According to r²SCAN shifted to the HSE06 gap, orthorhombic CuNa3O2 in Ibam, #72 has a long-wavelength refractive index of 1.84, an electronic part of the relative permittivity (εel) of 3.37, a refractive index at 589 nm of 1.91, a Δn(λ → ∞) of 0.039, a Δn at 589 nm of 0.050 and a direct optical absorption onset E_onset at 1 μm⁻¹ of 3.34 eV. According to r²SCAN shifted to the HSE06 gap, trigonal Np2CdRb3O9 in P-3m1, #164 has a long-wavelength refractive index of 2.10, an electronic part of the relative permittivity (εel) of 4.39, a refractive index at 589 nm of 2.17, a Δn(λ → ∞) of 0.015, a Δn at 589 nm of 0.019 and a direct optical absorption onset E_onset at 1 μm⁻¹ of 3.72 eV. At the r²SCAN+rVV10 shifted to the HSE06 gap level, K3SeF in Pm-3m shows a long-wavelength refractive index of 1.81, an electronic part of the relative permittivity (εel) of 3.29, a refractive index at 589 nm of 1.88, a reciprocal dispersive power of 15, a direct optical absorption onset E_onset at 1 μm⁻¹ of 3.41 eV and a calculated absorption onset relative to the band gap of 0.02 eV. According to r²SCAN+rVV10 shifted to the HSE06 gap, monoclinic TiF4 in C2/c, #15 has a long-wavelength refractive index of 1.61, an electronic part of the relative permittivity (εel) of 2.58, a refractive index at 589 nm of 1.62, a Δn(λ → ∞) of 0.080, a Δn at 589 nm of 0.084 and a reciprocal dispersive power of 48. According to r²SCAN shifted to the HSE06 gap, Rb3H3P2O8 in C2/m has a long-wavelength refractive index of 1.54, an electronic part of the relative permittivity (εel) of 2.37, a refractive index at 589 nm of 1.55, a Δn(λ → ∞) of 0.053, a Δn at 589 nm of 0.054 and a reciprocal dispersive power of 84. According to r²SCAN shifted to the HSE06 gap, monoclinic LaNaK2F6 in P2_1/c, #14 has a long-wavelength refractive index of 1.43, an electronic part of the relative permittivity (εel) of 2.03, a refractive index at 589 nm of 1.43, a Δn(λ → ∞) of 0.006, a Δn at 589 nm of 0.006 and a reciprocal dispersive power of 87. According to r²SCAN+rVV10 shifted to the HSE06 gap, monoclinic Sc2MnRb2Se6 in C2/m, #12 has a long-wavelength refractive index of 2.94, an electronic part of the relative permittivity (εel) of 8.63, a refractive index at 589 nm of 2.60, a Δn(λ → ∞) of 0.609, a Δn at 589 nm of 0.028 and a direct optical absorption onset E_onset at 1 μm⁻¹ of 0.78 eV. At the r²SCAN+rVV10 shifted to the HSE06 gap level, PbS in Cmcm shows a long-wavelength refractive index of 3.45, an electronic part of the relative permittivity (εel) of 11.9, a refractive index at 589 nm of 4.35, a Δn(λ → ∞) of 0.457, a Δn at 589 nm of 0.910 and a direct optical absorption onset E_onset at 1 μm⁻¹ of 1.73 eV. Experimentally, PbS (Fm-3m) has a refractive index of 3.88 (at 413.3 nm) and an electronic permittivity of 17.2. At the r²SCAN+rVV10 shifted to the HSE06 gap level, Mg(IO3)2·4H2O in P21/c shows a long-wavelength refractive index of 1.75, an electronic part of the relative permittivity (εel) of 3.08, a refractive index at 589 nm of 1.79, a Δn(λ → ∞) of 0.111, a Δn at 589 nm of 0.122 and a reciprocal dispersive power of 35. At the r²SCAN+rVV10 shifted to the HSE06 gap level, Rb2NbPdS4 in Fddd shows a long-wavelength refractive index of 2.82, an electronic part of the relative permittivity (εel) of 7.94, a refractive index at 589 nm of 1.73, a Δn(λ → ∞) of 0.410, a Δn at 589 nm of 0.931 and a direct optical absorption onset E_onset at 1 μm⁻¹ of 1.25 eV. At the r²SCAN shifted to the HSE06 gap level, hexagonal CePH in P6_3/mmc, #194 shows a long-wavelength refractive index of 4.49, an electronic part of the relative permittivity (εel) of 20.2, a refractive index at 589 nm of 3.02, a Δn(λ → ∞) of 0.631, a Δn at 589 nm of 0.069 and a direct optical absorption onset E_onset at 1 μm⁻¹ of 0.88 eV. At the r²SCAN+rVV10 shifted to the HSE06 gap level, cubic AlNaRb2Cl6 in Fm-3m, #225 shows a long-wavelength refractive index of 1.67, an electronic part of the relative permittivity (εel) of 2.80, a refractive index at 589 nm of 1.69, a reciprocal dispersive power of 52, a direct optical absorption onset E_onset at 1 μm⁻¹ of 6.22 eV and a calculated absorption onset relative to the band gap of 0.51 eV. At the r²SCAN+rVV10 shifted to the HSE06 gap level, hexagonal ordered K2.5Li0.5Bi in P6_3/mmc, #194 shows a long-wavelength refractive index of 2.70, an electronic part of the relative permittivity (εel) of 7.28, a refractive index at 589 nm of 3.51, a Δn(λ → ∞) of 0.184, a Δn at 589 nm of 1.072 and a direct optical absorption onset E_onset at 1 μm⁻¹ of 0.83 eV. At the r²SCAN+rVV10 shifted to the HSE06 gap level, monoclinic Ga2BaI8 in C2/m, #12 shows a long-wavelength refractive index of 2.05, an electronic part of the relative permittivity (εel) of 4.21, a refractive index at 589 nm of 2.15, a Δn(λ → ∞) of 0.064, a Δn at 589 nm of 0.074 and a reciprocal dispersive power of 13. At the r²SCAN shifted to the HSE06 gap level, orthorhombic CdPb6TeO10 in C222_1, #20 shows a long-wavelength refractive index of 2.32, an electronic part of the relative permittivity (εel) of 5.36, a refractive index at 589 nm of 2.43, a Δn(λ → ∞) of 0.029, a Δn at 589 nm of 0.042 and a reciprocal dispersive power of 14. According to r²SCAN+rVV10 shifted to the HSE06 gap, rhombohedral BiNa2RbCl6 in R3, #146 has a long-wavelength refractive index of 1.78, an electronic part of the relative permittivity (εel) of 3.16, a refractive index at 589 nm of 1.82, a Δn(λ → ∞) of 0.010, a Δn at 589 nm of 0.012 and a reciprocal dispersive power of 24. According to r²SCAN shifted to the HSE06 gap, monoclinic NbIrSr2O6 in C2/m, #12 has a long-wavelength refractive index of 2.39, an electronic part of the relative permittivity (εel) of 5.71, a refractive index at 589 nm of 2.54, a Δn(λ → ∞) of 0.016, a Δn at 589 nm of 0.016 and a reciprocal dispersive power of 11. According to r²SCAN shifted to the HSE06 gap + SOC, tetragonal BiGaPd2Zr2 in I-42d, #122 has a long-wavelength refractive index of 4.48, an electronic part of the relative permittivity (εel) of 20.1, a refractive index at 589 nm of 5.21, a Δn(λ → ∞) of 0.019, a Δn at 589 nm of 0.433 and a direct optical absorption onset E_onset at 1 μm⁻¹ of 1.00 eV. According to r²SCAN+rVV10 shifted to the HSE06 gap, tetragonal SnSrTe2 in P4/mmm, #123 has a long-wavelength refractive index of 4.22, an electronic part of the relative permittivity (εel) of 17.8, a refractive index at 589 nm of 3.78, a Δn(λ → ∞) of 0.241, a Δn at 589 nm of 1.019 and a direct optical absorption onset E_onset at 1 μm⁻¹ of 0.85 eV. At the r²SCAN shifted to the HSE06 gap level, Y2AlF9 in P-3m1 shows a long-wavelength refractive index of 1.36, an electronic part of the relative permittivity (εel) of 1.86, a refractive index at 589 nm of 1.37, a Δn(λ → ∞) of 0.005, a Δn at 589 nm of 0.005 and a reciprocal dispersive power of 100. At the r²SCAN shifted to the HSE06 gap level, cubic TaCuSr2O6 in Fm-3m, #225 shows a long-wavelength refractive index of 2.56, an electronic part of the relative permittivity (εel) of 6.56, a refractive index at 589 nm of 3.14, a direct optical absorption onset E_onset at 1 μm⁻¹ of 2.54 eV, a calculated absorption onset relative to the band gap of 0.07 eV and a direct optical absorption onset E_onset at 10 μm⁻¹ of 2.58 eV. According to r²SCAN shifted to the HSE06 gap, monoclinic Mo3Cs2O10 in C2/c, #15 has a long-wavelength refractive index of 1.88, an electronic part of the relative permittivity (εel) of 3.52, a refractive index at 589 nm of 1.92, a Δn(λ → ∞) of 0.043, a Δn at 589 nm of 0.046 and a reciprocal dispersive power of 27. According to r²SCAN+rVV10 shifted to the HSE06 gap, HoErGeBr2 in P3m1 has a long-wavelength refractive index of 3.37, an electronic part of the relative permittivity (εel) of 11.4, a refractive index at 589 nm of 2.56, a Δn(λ → ∞) of 1.015, a Δn at 589 nm of 0.625 and a direct optical absorption onset E_onset at 1 μm⁻¹ of 0.92 eV. At the r²SCAN+U+rVV10 shifted to the HSE06 gap level, monoclinic MoHg3Te2F6 in C2/m, #12 shows a long-wavelength refractive index of 2.40, an electronic part of the relative permittivity (εel) of 5.77, a refractive index at 589 nm of 2.63, a Δn(λ → ∞) of 0.243, a Δn at 589 nm of 0.312 and a direct optical absorption onset E_onset at 1 μm⁻¹ of 2.53 eV.